Simulation summary

PBEsol gives MgCu2 [P6/mmm] a C13 of 52.76 GPa, a C33 of 123.4 GPa, a C44 of 31.12 GPa, a Drude plasma energy ħω_p averaged over directions of 8.603 eV, a bare in-plane plasma frequency ω_p,ab of 8.661 eV and a ħω_p,c of 8.486 eV.
PBE gives Hf2SiO6 [C2/c, monoclinic] a formation energy from the elements of -3.21 eV per atom.
r2SCAN gives FeNa4O4 [P-1, triclinic] a crystal density of 2.98 g/cm³, an E_compound − E_competing phases of -35 meV atom⁻¹ and a cohesive energy of 3.89 eV per atom.
r²SCAN+rVV10 predicts that WTiS5 [Pmn21, orthorhombic] (temperature: 300) has a highest directional κ_L at 300 K (r2SCAN+vdW) of 15.7 W/(m K), an average lattice thermal conductivity κ_L at 300 K without isotope scattering (Boltzmann transport equation, r2SCAN) of 10.78 W/(m K), a four-phonon scattering rate of heat-carrying phonons normalized to their total rate at 300 K (Boltzmann equation, r2SCAN functional) of 18 % and a κ-weighted median phonon MFP (r2SCAN, BTE, 300 K) of 69.1 nm.
r2SCAN predicts that UBa2O2Cl2F4 [C2/m, monoclinic] has a total magnetic moment per atom of 0.00 μ_B/atom.
r2SCAN predicts that Be12Pd [I4/mmm, tetragonal] has a total magnetic moment per atom of 0.00 μ_B/atom.
r2SCAN predicts that Ni3SrO6 [C2/m, monoclinic] has a total magnetic moment per atom of 0.00 μ_B/atom.
PW91 predicts that GaScPAs [P3m1, trigonal] has a formation energy from the elements of -0.64 eV per atom.
HSE06 predicts that In2S3 [R3m, rhombohedral] has a calculated lowest direct bandgap of 2.08 eV. When In2S3 (β, I41/amd) is measured, the smallest direct gap is 2.03 eV (300 K, optical).
r²SCAN+rVV10 predicts that PbGeSe2 [R3m] (remark: without LO-TO splitting) has a highest phonon wavenumber at q = 0 (without LO–TO splitting) of 169 cm⁻¹.
r2SCAN predicts that TiHf2C3 [P-3m1, trigonal] has a C33 of 491.1 GPa, a C44 of 191.9 GPa, a Drude plasma energy ħω_p averaged over directions of 3.723 eV, a bare in-plane plasma frequency ω_p,ab of 3.697 eV, a ħω_p,c of 3.773 eV and a ρ_0λ averaged over transport directions of 26.00 10⁻¹⁶ Ω m².
PBEsol gives α-Sn a Poisson's ratio (Hill) of 0.281, a calculated Vickers hardness (empirical relation) of 3.287 GPa, a polycrystalline longitudinal sound velocity of 3.549 km/s, a polycrystalline transverse sound velocity of 1.960 km/s and a Debye temperature from elastic constants of 199.2 K. Experimentally, it has a Debye temperature of 210 K (gray, calorimetric, low-temperature limit). Experimentally, Sn (I41/amd) has a Vickers hardness of 0.0647 GPa (polycrystal, load 0.49 N, 298 K, Vickers microhardness), a longitudinal speed of sound of 3.32 km/s (polycrystal, 295 K) and a transverse speed of sound of 1.67 km/s (polycrystal, 295 K). Experimentally, Sn (tetragonal, I41/amd) has a Poisson's ratio of 0.33 (298 K).
PBE predicts that calcite-type ZnCO3 has a calculated VBM–CBM gap of 3.60 eV.
r²SCAN+rVV10 predicts that Bi2Mg2Sr [P-3m1, trigonal] has a crystal density of 5.82 g/cm³, an E_compound − E_competing phases of -105 meV atom⁻¹ and a cohesive energy of 2.89 eV per atom.
r²SCAN+rVV10 gives Te2I [P4/mmm, tetragonal] a volume per atom of 33.5 A^3/atom. When Te2I (Pnma) is measured, the volume is 35.98 Å³/atom (diffraction).
r2SCAN gives TaLuO4 [I41/a, tetragonal] a crystal density of 9.80 g/cm³, an E_compound − E_competing phases of 14 meV atom⁻¹ and a cohesive energy of 7.45 eV per atom. In experiments on TaLuO4 (phase not stated), the density is 9.75 g/cm³.
r2SCAN gives La2PbCaO6 [P21/c, monoclinic] a calculated VBM–CBM gap of 3.20 eV.
HSE06 predicts that ScBiRa2O6 [Fm-3m, cubic] has a calculated lowest direct bandgap of 3.15 eV.
HSE06 predicts that CdS2O7 [P21, monoclinic] has a calculated VBM–CBM gap of 6.29 eV.
r²SCAN+rVV10 gives Nb2B2O11C2 [Cm, monoclinic] a low-frequency dielectric constant of 6.2.
r²SCAN+rVV10 gives Zr5Ba5Ge2S19 [P21, monoclinic] a total magnetic moment per atom of 0.00 μ_B/atom.
PBE predicts that YbKH3 [Pnma, orthorhombic] has a crystal density of 4.08 g/cm³, an E_compound − E_competing phases of 92 meV atom⁻¹, a cohesive energy of 2.21 eV per atom and a DOS(E_F) of 0.41 per eV per atom.
r²SCAN+rVV10 predicts that ThGe2O6 [C2/m, monoclinic] has a formation energy from the elements of -2.62 eV per atom.
PBEsol predicts that CdCs6C48 [P2/m, monoclinic] has a crystal density of 3.20 g/cm³ and a DOS(E_F) of 0.27 per eV per atom.
PBEsol predicts that Co2P [Fm-3m, cubic] (remark: without LO-TO splitting) has a highest phonon wavenumber at q = 0 (without LO–TO splitting) of 418 cm⁻¹.
PET-MAD-S 1.6 (machine-learned potential) gives zinc-blende AlP (at p = 1 GPa) a volume per atom of 20.3 A^3/atom.
PBE gives the (110) surface of BC8 Ge (film thickness: 9.8 Å, termination: H) (remark: doubtful: it includes the strain energy of another functional's geometry) a surface energy γ relative to the bulk crystal and gas-phase H2 of 0.236 J m⁻².
PBEsol gives Al2TaTi [I4/mmm, tetragonal] a volume per atom of 16.0 A^3/atom.
PBE predicts that LaMnO3 [R-3c] has a crystal density of 6.59 g/cm³, an E_compound − E_competing phases of 5 meV atom⁻¹, a cohesive energy of 6.11 eV per atom and a DOS(E_F) of 0.12 per eV per atom. Experimentally, it has a density of 6.785 g/cm³ (trigonal R-3c, polycrystal, XRD Rietveld). Experimentally, LaMnO3 (perovskite, Pnma) has a cohesive energy of 6.084 eV per atom.
r²SCAN, for the best-conducting or the mean polarisation predicts that Mo5Nb [Cmmm, orthorhombic] (wavelength: 633, thickness: 10) (remark: above a zero of ε1 at 3.12 eV that is too damped to count) has an energy of the first plasmon for the polarisation of highest conductivity or averaged over polarisations of 11.13 eV.
r2SCAN gives Zn4TeI6 [F-43m] a volume per atom of 40.4 A^3/atom.
r2SCAN predicts that MoZrP [P-62m, hexagonal] has a width of the energy window where the principal components of Re ε differ in sign of 0.00 eV, a CIELAB chroma of 2, a CIELAB lightness of 78, a CIELAB a* of -2, a CIELAB yellow-blue coordinate b* of 2 and a lowest plasma energy ħω_p over all polarisations of 2.02 eV.